First-principles data

With PBEsol, we obtain for rock-salt NTi [Fm-3m, no. 225] (+2.4% [001] uniaxial strain) an electron-phonon resistivity at 300 K of 16 uOhm cm. As measured, unstrained NTi (rock-salt, Fm-3m) has a resistivity of 25 μΩ cm. Calculations on CuN2Re [P6_3/mmc, no. 194] (without spin polarization) with r2SCAN yield a shear modulus G of 116 GPa and a Young's modulus E of 306 GPa. Calculations on Bi2CaMg2 [P-3m1, no. 164] with PET-MAD-S 1.6 (machine-learned potential) yield an isotropic average of the lattice thermal conductivity tensor at 300 K of 3.844 W/(m·K), a lattice thermal conductivity perpendicular to the c axis at 300 K of 3.838 W/(m·K), a c-axis phonon thermal conductivity κph at T = 300 K of 3.856 W/(m·K) and an average lattice thermal conductivity of the isotopically pure crystal at 300 K of 3.869 W/(m·K). When it is measured, the thermal conductivity is 2.9 W/(m K) (polycrystal, 302 K, less the electrons' part) and the thermal conductivity is 2.91 W/(m K) (polycrystal, 295 K, less the electrons' part, measured total less Wiedemann-Franz electronic part). Calculations on CdTi2Cl6 [C2] with r2SCAN+U+rVV10 yield a highest magnetic moment on any atom of 1.50 Bohr magnetons and a saturation magnetic polarisation Js of 0.00 T. With PW91, we obtain for B2 AlRu [Pm-3m, no. 221] a near-Fermi-level density of states (DOS, window half-width ≈ 0.4 eV) of 0.744 states/eV per atom. Calculations on As3Ca3Fe [Pnma, no. 62] with r2SCAN yield a net magnetic moment μ of 0.0 μ_B/atom. Calculations on the (11-20) surface of TiHfCN [R-3m] (4.7 Å film) with PBEsol yield a mean nearest-neighbour (NN) spacing of 2.128 Å, a slab thickness between the outermost nuclei of 3.189 Å and a smallest interatomic separation of 2.066 Å. With rev-vdW-DF2, we obtain for SnBrCl [Pnma] a net magnetic moment μ of 0.0 μ_B/atom. With r2SCAN+U, we obtain for a neutral oxygen vacancy (V_O) in Mn8O21Sr8 [P2/m, no. 10] (oxygen-rich environment) a formation enthalpy of 1.4 eV. With r2SCAN, we obtain for LiO4Rb4Tl [I222, no. 23] a net magnetic moment μ of 0.0 μ_B/atom. With r2SCAN+rVV10, we obtain for Po2Ra3S3Sc [P6_3/mcm, no. 193] an atomic volume of 34 A^3/atom. Calculations on BiBr5Cs2 [Pnma, no. 62] with HSE06 yield a theoretical smallest direct gap of 3.88 eV. Calculations on the (11-20) surface of TiTaC2 [R-3m] (9.3 Å film) with PBEsol yield a near-Fermi-level density of states (DOS, window half-width ≈ 0.2 eV) of 0.373 states/eV per atom. Calculations on C4NbTa3 [I4/mmm, no. 139] with PBEsol yield an a-axis length of 4.443 Å, a unit-cell parameter c of 8.883 Å, a ρ of 12.95 g/cm³ and a mean nearest-neighbour (NN) spacing of 2.216 Å. With LDA, we obtain for GaHSiSr [P3m1, no. 156] a theoretical band gap Eg of 0.2 eV. Calculations on P2PoRa2S5 [P-1, no. 2] with r2SCAN+D4 yield a ρ of 5.03 g/cm³.